Computed values

| compound | symmetry | case | method | remark | result | observed |
|---|---|---|---|---|---|---|
| ThOs(CN)6 | P312 | - | r²SCAN+rVV10 | without LO-TO splitting | highest zone-center phonon 2184 cm⁻¹ | - |
| CuIn3P2Te2 | P-4m2 | - | r²SCAN | - | formation energy -0.36 eV per atom | - |
| PtCuBe4 | F222 | - | r²SCAN | - | magnetic moment 0.00 μB per atom | - |
| chalcopyrite magnesium silicon nitride(110) | - | film thickness 14.7 Å | GGA-PBEsol | - | surface ionization energy 5.37 eV | - |
| VOs2 | Pnma | - | r²SCAN | - | density 17.25 g/cm³; energy above competing phases 136 meV/atom; cohesive energy 7.06 eV/atom; states at Fermi level 1.00 per eV per atom | - |
| TiCrB3 | Cmcm | - | GGA-PBE | - | density 5.18 g/cm³; energy above competing phases 53 meV/atom; cohesive energy 6.43 eV/atom; states at Fermi level 0.48 per eV per atom | - |
| aluminum antimonide (AlSb) | - | external pressure of 2 GPa | PBEsol+D3 | - | volume 28.3 Å³ per atom | AlSb (F-43m) at ambient pressure: volume = 28.86 Å³/atom (diffraction) |
| ZnTe doped to 10^16.9 cm⁻³ with arsenic and grown at 700 °C with the anion chemical potential a fraction 0.5 of the way from the anion-poor to the anion-rich limit | - | - | r²SCAN | - | log10 of the holes per cm³ 17.67; supersaturation -0.946 eV | - |
| half-Heusler YPdSb | - | - | HSE | - | computed band gap 0.44 eV | - |
| CrRhO2(OH)2 | Pmc21 | - | r²SCAN+U+rVV10 | - | density 5.07 g/cm³; energy above competing phases 64 meV/atom | - |
| TaMoW2 | P4/mmm | - | GGA-PBEsol | - | bulk modulus 284 GPa | - |
| gallium nitride (GaN) | - | - | PBEsol on HSE06 bands with spin–orbit coupling | - | electron mobility at 300 K (mean over directions) 1617 cm²/(V s); electron mobility at 300 K (in the basal plane) 1675 cm²/(V s); electron mobility at 300 K (along c) 1500 cm²/(V s); electron mobility at 300 K (along the stress) 1500 cm²/(V s); electron mobility at 300 K (across the stress, on average) 1675 cm²/(V s); hole mobility at 300 K (mean over directions) 59.77 cm²/(V s) | electron mobility = 1200 cm²/(V s) (wurtzite, bulk), electron mobility = 900 cm²/(V s) (2H), electron mobility = 0.12 m²/(V s) (hexagonal, 300 K), hole mobility = 0.001 m²/(V s), or 10 cm²/(V s) (298 K, low field) |
| Nb9O21(PO4) | C2 | - | r²SCANh | - | volume 13.3 Å³ per atom | Nb9O21(PO4) (I-4): volume = 13.31 Å³/atom (diffraction) |
| Tl3SbS3 | R3m | - | HSE | - | computed band gap 2.05 eV | band gap = 1.8 eV |
| PbS2O6F2(0001) | P-3 | - | band alignment in G0W0 (on r²SCAN's bands) | - | surface ionisation energy by G0W0 10.10 eV; surface electron affinity by G0W0 at the most stable face 2.79 eV | - |
| KCu3PtO6 | R-3m | double counting: following, kelvin: 600 | PBEsol+DMFT at 600 K, paramagnetic | - | paramagnet's gap by DMFT 0.0 eV; mass enhancement by DMFT 2.8; electronic heat capacity coefficient γ by DMFT, per formula unit 50.9 mJ/(mol K²); paramagnet's largest lasting local moment along one axis by DMFT 0.5 μB; largest instantaneous local moment along one axis by DMFT 0.90 μB | - |